Within r2SCAN+rVV10, Cu2CdSnTe2Se2 (Fmm2) (remark: without LO-TO splitting) is found to have an ω_max(Γ) of 212 cm^-1. Within PET-OMAD-S (machine-learned potential), La₄RhAg₂In (R3̄m) (remark: without LO-TO splitting) is found to have an ω_max(Γ) of 124 cm^-1. AgMnO₂ (C2/m) was studied in HSE06 hybrid DFT (remark: not the ground state; without LO-TO splitting), where its ω_max(Γ) equals 670 cm^-1. Within r2SCAN+D3(BJ), GaS (R3̄m) (sheared by +1.5% between the [112̄0] and [0001] axes) (remark: without LO-TO splitting) is found to have an ω_max(Γ) of 367 cm^-1. When GaS (3R rhombohedral R-3m) is measured, the highest zone-centre phonon is 362 cm⁻¹ (film, Raman). Within GFN1-xTB (tight binding), Be4CdTe5 (I-4m2) (-0.8% uniaxial strain along [001]) (remark: without LO-TO splitting) is found to have an ω_max(Γ) of 637 cm^-1. V₈CrMo₃ (C2/m) was studied in MACE-MPA-0 (machine-learned potential) (remark: without LO-TO splitting), where its ω_max(Γ) equals 292 cm^-1. Within r2SCAN meta-GGA, CdSbP (C2) (uniaxial strain ε = +0.5% along [100]) (remark: without LO-TO splitting) is found to have an ω_max(Γ) of 419 cm^-1. AgAuIn₂S₄ (I4̄2m) was studied in r2SCAN+rVV10 (remark: has imaginary modes; without LO-TO splitting), where its ω_max(Γ) equals 324 cm^-1. Within BLYP, K3In2Br5 (I4/mmm) (remark: without LO-TO splitting) is found to have an ω_max(Γ) of 133 cm^-1. BaMg₂(PO₄)₂ (R3̄) was studied in r2SCAN meta-GGA (remark: without LO-TO splitting), where its ω_max(Γ) equals 1172 cm^-1. C₁₀H₁₀Br₄MnN₂ (C2/c) was studied in r2SCAN+rVV10 (remark: without LO-TO splitting), where its ω_max(Γ) equals 3251 cm^-1. Hf₂CSn MAX phase (P6₃/mmc) (sheared by +2.25% between the [11̄00] and [0001] axes) was studied in PET-OMat-S (machine-learned potential) (remark: without LO-TO splitting), where its ω_max(Γ) equals 587 cm^-1.